Simulation summary

According to DFT (r2SCAN), Ba₆Sr₈Ca (#148) has a Pugh's ratio B/G of 2.00, a speed of sound (longitudinal) of 2.42 km/s, a S-wave velocity VS of 1.33 km/s, a Debye velocity of 1.48 km/s, a θD of 112 K and a minimum lattice thermal conductivity κ_min of 0.18 W m-1 K-1.
At the DFT (r2SCAN) level, La₂AgAuSn₂ (#156) (remark: metallic, and in good metals electrons carry most of the heat) shows a Pugh's ratio B/G of 1.92, a speed of sound (longitudinal) of 3.73 km/s, a S-wave velocity VS of 2.07 km/s, a Debye velocity of 2.31 km/s, a θD of 230 K and a minimum lattice thermal conductivity κ_min of 0.49 W m-1 K-1.
According to DFT (r2SCAN), LaNiCuSn₂ (#129) (remark: metallic, and in good metals electrons carry most of the heat) has a Pugh's ratio B/G of 2.60, a speed of sound (longitudinal) of 4.23 km/s, a S-wave velocity VS of 2.13 km/s, a Debye velocity of 2.39 km/s, a θD of 259 K and a minimum lattice thermal conductivity κ_min of 0.62 W m-1 K-1.
According to DFT (r2SCAN), Sr2ZnSi (P21/m) (remark: metallic, and in good metals electrons carry most of the heat) has a Pugh's ratio B/G of 1.43, a speed of sound (longitudinal) of 4.24 km/s, a S-wave velocity VS of 2.55 km/s, a Debye velocity of 2.82 km/s, a θD of 272 K and a minimum lattice thermal conductivity κ_min of 0.54 W m-1 K-1.
At the DFT (r2SCAN) level, ScV₂Al₂₀ (#227) (remark: metallic, and in good metals electrons carry most of the heat) shows a Pugh's ratio B/G of 1.69, a speed of sound (longitudinal) of 7.69 km/s, a S-wave velocity VS of 4.42 km/s, a Debye velocity of 4.91 km/s, a θD of 581 K and a minimum lattice thermal conductivity κ_min of 1.5 W m-1 K-1. In the lab, it shows a Debye temperature of 536 K (CeCr2Al20-type cubic, ceramic, calorimetric, heat capacity).
At the r2SCAN+rVV10 level, KCeSiS4 (P21) shows a Pugh's ratio B/G of 1.66, a speed of sound (longitudinal) of 3.83 km/s, a S-wave velocity VS of 2.21 km/s, a Debye velocity of 2.46 km/s, a θD of 250 K and a minimum lattice thermal conductivity κ_min of 0.53 W m-1 K-1.
According to r2SCAN+rVV10, C₂₂H₂₄N₂O₈ (#2) has a Pugh's ratio B/G of 2.38, a speed of sound (longitudinal) of 4.06 km/s, a S-wave velocity VS of 2.11 km/s, a Debye velocity of 2.36 km/s, a θD of 339 K and a minimum lattice thermal conductivity κ_min of 1.1 W m-1 K-1.
At the DFT (r2SCAN) level, V5Ni4Pt (P4/mmm) (remark: metallic, and in good metals electrons carry most of the heat) shows a Pugh's ratio B/G of 2.14, a speed of sound (longitudinal) of 6.02 km/s, a S-wave velocity VS of 3.23 km/s, a Debye velocity of 3.60 km/s, a θD of 465 K and a minimum lattice thermal conductivity κ_min of 1.3 W m-1 K-1.
At the DFT (r2SCAN) level, ordered W₀.₅Mo₀.₅CoP₂ (#187) (remark: metallic, and in good metals electrons carry most of the heat) shows a Pugh's ratio B/G of 1.66, a speed of sound (longitudinal) of 6.98 km/s, a S-wave velocity VS of 4.03 km/s, a Debye velocity of 4.48 km/s, a θD of 566 K and a minimum lattice thermal conductivity κ_min of 1.5 W m-1 K-1.
At the DFT (r2SCAN) level, hilgardite-type Sr₂B₅O₉Cl shows a Pugh's ratio B/G of 1.47, a speed of sound (longitudinal) of 6.63 km/s, a S-wave velocity VS of 3.96 km/s, a Debye velocity of 4.38 km/s, a θD of 564 K and a minimum lattice thermal conductivity κ_min of 1.5 W m-1 K-1.
According to DFT (r2SCAN), Cu₃S₂F₂ (#14) has a Pugh's ratio B/G of 3.21, a speed of sound (longitudinal) of 4.21 km/s, a S-wave velocity VS of 1.97 km/s, a Debye velocity of 2.22 km/s, a θD of 266 K and a minimum lattice thermal conductivity κ_min of 0.73 W m-1 K-1.
At the r2SCAN+U level, RbMnP₂O₇ (#14) shows a Pugh's ratio B/G of 1.57, a speed of sound (longitudinal) of 5.53 km/s, a S-wave velocity VS of 3.25 km/s, a Debye velocity of 3.60 km/s, a θD of 447 K and a minimum lattice thermal conductivity κ_min of 1.2 W m-1 K-1.